DFT (r2SCAN) predicts that TaCo5Ga4 [P4/mmm] has a Drude plasma energy ħΩ_p of 3.06 eV, a Fermi velocity vF (rms) of 3.64 ×10⁵ m/s, a figure of merit ρ0λ of 20.9 ×10⁻¹⁶ Ω m², a smallest principal plasma frequency of 2.34 eV, a maximum plasma frequency of 3.36 eV and a resistivity–mean free path product along the best axis of 17.2 ×10⁻¹⁶ Ω m².
DFT (r2SCAN) predicts that sodium cadmium sulfate [C2/c, no. 15] has a C44 of 31.3 GPa, a C55 of 21.1 GPa, a C66 of 36.5 GPa, a C15 of 15.6 GPa, a C25 of 2.0 GPa and a C35 of 5.2 GPa.
DFT (r2SCAN) gives LaPt2B [P6222, no. 180] an optical dielectric constant (real part, 633 nm) of 0.06 and an absorptive part ε2 of the complex permittivity for 633 nm light of 15.
r2SCAN with HSE06 band edges predicts that a germanium-on-aluminum antisite in Al4GeO8 [C2/m, no. 12] (4i, frac. coords. 0.24 0 0.64, growth conditions minimizing the defect's E_form) has an energy of defect formation with the Fermi level at the gap centre of 0.35 eV.
r2SCAN with HSE06 band edges predicts that a nitrogen-on-silicon antisite in chalcopyrite beryllium silicon nitride [I-42d, no. 122] (at the chemical potential limit most favorable to the defect) has an energy of defect formation with the Fermi level at the gap centre of 7.79 eV.
As measured, HoNiSb (F-43m) has a volume of 20.46 Å³/atom (diffraction). BLYP gives half-Heusler HoNiSb a mean atomic volume of 22 Å3/atom.
MACE-MPA-0 (machine-learned potential) gives carbon incorporated on the nitrogen sublattice (site 1 of 4) in Sc7AlN8 [Pmmm, no. 47] (on 1 of 16 sublattice sites) a ΔE_sub of 3.3 eV.
DFT (r2SCAN) gives LaPd12 [I4/mmm, no. 139] a worst-axis resistivity scaling figure of merit ρ0 × λ of 15.2 ×10⁻¹⁶ Ω m².
DFT (r2SCAN) gives SrMg4Ir [Pmma, no. 51] a Drude plasma energy ħΩ_p of 3.51 eV, a Fermi velocity vF (rms) of 4.95 ×10⁵ m/s, a figure of merit ρ0λ of 21.5 ×10⁻¹⁶ Ω m², a smallest principal plasma frequency of 2.66 eV, a maximum plasma frequency of 3.95 eV and a resistivity–mean free path product along the best axis of 16.4 ×10⁻¹⁶ Ω m².
DFT (r2SCAN) gives Ca2LaTaO6 [R-3, no. 148] a K/G of 2.10, a compressional wave velocity of 6.21 km/s, a transverse elastic wave velocity vt of 3.35 km/s, a Debye velocity of 3.74 km/s, a θD of 457 K and a glass limit of κ_lat of 1.2 W/(m·K).
DFT (r2SCAN) predicts that VRh4Pt [Cmmm, no. 65] has an incompressibility of 276 GPa.
r2SCAN + SOC predicts that holes in weberite-type La3TaO7 [Cmcm] has a thermopower S with 1e+18 carriers/cm³ at room temperature of 646 μV/K, a thermopower S with 1e+19 carriers/cm³ at room temperature of 448 μV/K, a thermopower S with 1e+20 carriers/cm³ at room temperature of 253 μV/K and a thermopower S with 1e+21 carriers/cm³ at room temperature of 84 μV/K.
DFT (r2SCAN) gives GaRuO4 [P-421m] a mean atomic volume of 10 Å3/atom.
DFT (r2SCAN) gives TaMn5Al4 [P4/mmm] a worst-axis resistivity scaling figure of merit ρ0 × λ of 41.6 ×10⁻¹⁶ Ω m².
hybrid DFT (HSE06) predicts that sodium incorporated on the copper sublattice next to a hydrogen interstitial in cuprite cuprous oxide (remark: Na_Cu–H_i(-1) is lower with its parts further apart; the host may rearrange around H_i(-1)) has an association energy (Na_Cu[0] + H_i[-] ⇌ (Na_Cu–H_i)[-], positive means attraction) of 0.15 eV.
DFT (r2SCAN) predicts that EuAgAs [P63/mmc] has an occupied As 4s band center relative to the Fermi level of -11.51 eV, a per-atom electron population of the occupied As(4p) states of 4.0 and an occupied As 4p band center relative to the Fermi level of -3.12 eV.
hybrid DFT (HSE06) predicts that BeIn2Se4 [I-42m, no. 121] has a calculated electronic band gap of 2.0 eV.
DFT (r2SCAN) predicts that BaNi2Ga [R-3m] has a width of the photon-energy range with hyperbolic dispersion of 0.00 eV and an average interband ε₂ between 800 and 2500 nm of 21.
r2SCAN+U+rVV10 predicts that CuPd2Cl6 [C2/c] has a per-atom electron population of the occupied Cu(3d) states of 9.4, a centre of gravity of the occupied Cu 3d states with respect to the top of the valence band of -3.65 eV, a per-atom electron population of the occupied Pd(4d) states of 8.7, a centre of gravity of the occupied Pd 4d states with respect to the top of the valence band of -1.97 eV, a per-atom electron population of the occupied Cl(3p) states of 5.4 and a centre of gravity of the occupied Cl 3p states with respect to the top of the valence band of -3.10 eV.
r2SCAN+rVV10 with HSE06 band edges gives the cubic BaS (100)/orthorhombic BaSiO3 (001) interface a valence band offset Ev(film) − Ev(substrate) of 2.33 eV and a conduction band offset Ec(film) − Ec(substrate) of -1.07 eV.
DFT (r2SCAN) predicts that the neutral molybdenum vacancy in WMo3 [R-3m, no. 166] (Mo-rich conditions) has a defect formation energy without geometry optimisation of 3.36 eV and a total magnetic moment change ΔM of 0.0 μ_B.
r2SCAN+rVV10 gives CeAuBr6 [C2/m, no. 12] a minimum gold–bromine bond distance d_min of 2.58 angstrom and a minimum cerium–bromine bond distance d_min of 2.71 angstrom.
r2SCAN + SOC predicts that CaLa4Cu6S10 [P-1, no. 2] has a relaxation-time-normalized electrical conductivity of the undoped crystal along its most conductive axis at 900 K of 0.00014 ×10¹⁸ per Ω m s, an undoped electrical conductivity normalised by relaxation time τ (second principal axis, 900 K) of 0.00013 ×10¹⁸ per Ω m s and a σ3/τ (undoped, 900 K) of 0.00011 ×10¹⁸ per Ω m s.
PET-MAD-S 1.6+D3(BJ) (machine-learned potential) gives Fr4ZnP2 [R-3m] a lowest zone-center optical phonon frequency (negative if imaginary) of 32.08 1/cm.
DFT-PBEsol gives TaTiMo2 [Cmmm, no. 65] a lowest zone-center optical phonon frequency (negative if imaginary) of 78.01 1/cm, a λe-ph of 0.737 and a mean free path of electrons at room temperature of 4.272 nm.
DFT (r2SCAN) gives LaCoAl4 (100) [Pmma, no. 51] (outermost layer half a plane of Al, subsurface Al and LaCoAl) a change in distance of the outermost Al atoms from the slab midplane on relaxation of -0.12 angstrom.
DD-PBE0 predicts that Cs2YScS4 [P-3m1, no. 164] has a calculated electronic band gap of 3.1 eV.
DFT (r2SCAN) predicts that MgMn5Se6 [C2/m, no. 12] has an electron mass parallel to the b-axis of 0.71 mₑ, an electron effective mass at 7° from [101] of 1.0 mₑ and an electron effective mass at 7° from [10−1] of 1.6 mₑ.
DFT (r2SCAN) predicts that La4Ir2In5 [P2/m, no. 10] has a mean atomic volume of 27 Å3/atom.
hybrid DFT (HSE06) predicts that Ca3CoO [Pm-3m] (spins 120° spiral) (remark: doubtful) has an E − E(parallel-spin start) of 45.28 meV per Co atom.
r2SCAN+U predicts that SrCo3(PO4)3 [Imma, no. 74] has a distance to the convex hull of 0.0 meV/atom and a mass density of 4.05 g/cm3.
r2SCAN+U predicts that CuNi9O10 (2-21) [P-1, no. 2] (outermost layer CuNi9O10, subsurface CuNi9O10) has a lowest empty surface level below the bottom of the conduction band of 0.15 eV and a mean in-plane tensile surface stress of 4.4 N/m.